DFT results

In experiments on Co2O4Si (Pnma), the ordered moment is 3.35 μB (single crystal, for Co, 2.5 K, Co2 (4c) site, neutron diffraction). We ran revTPSS on Co2O4Si in Pnma, no. 62 and found that its local spin moment on Co is 2.53 μB.

When a random substitutional alloy of SrWxMo1−xO4 (x = 0.5) in I4_1/a, no. 88 is calculated with HSE06 hybrid DFT, the calculated band-gap energy (incl. SOC) is 5.37 eV and the calculated bandgap bowing coefficient b is 1.06 eV.

When I4122 CdAs2(100) on P4/nmm AgLaOS(001) is calculated with r2SCAN+rVV10 with HSE06 band edges, the valence band offset (CdAs2 relative to AgLaOS) is 0.00 eV and the conduction band offset (CdAs2 relative to AgLaOS) is -1.49 eV.

When AsKSe2 in Cc, no. 9 is calculated with r2SCAN+rVV10 shifted to the HSE06 gap, the refractive index n_b at 589 nm is 2.55, the principal refractive index at 589 nm (18° from a) is 2.55 and the refractive index n for 589 nm light polarised at 35° to the c axis is 2.83.

When (Ta,In)O_x-inserted amorphous SiO2/HfO2 (inserted cations: 75% Ta, 25% In) is calculated with r2SCAN meta-GGA (remark: a learned potential made the glass), the V_th shift is -0.148 V, the change in thickness on adding the layer is 3.12 Å and the excess energy per cation over the crystalline oxide is 0.258 eV.

In the lab, NV (Fm-3m) shows a C11 of 533 GPa (film, line-focus acoustic microscopy) and a C12 of 135 GPa (film, line-focus acoustic microscopy). In the lab, NV (cubic, Fm-3m) shows a C44 of 138 GPa (epitaxial single-crystal film on MgO(001), 1.2 um thick, SAW velocity directional variation). When cubic NV is calculated with B3LYP (remark: in the listed cell's axes, as a mean over any domains of the calculated I4/mmm structure), the elastic tensor component C11 is 577 GPa, the elastic tensor component C12 is 86.2 GPa, the elastic tensor component C13 is 86.2 GPa, the elastic tensor component C33 is 577 GPa, the elastic tensor component C44 is 148 GPa and the elastic tensor component C66 is 148 GPa.

When AlAs3Ga2 in I-4m2, no. 119 (+1.2% equibiaxial strain in (001)) is calculated with MS2, the atomic volume is 23 A^3/atom.

When Fe5Sb4 in Imm2 is calculated with r2SCAN meta-GGA, the d ln M/d ln V is 0.93 and the modulus of hydrostatic compression is 95.8 GPa.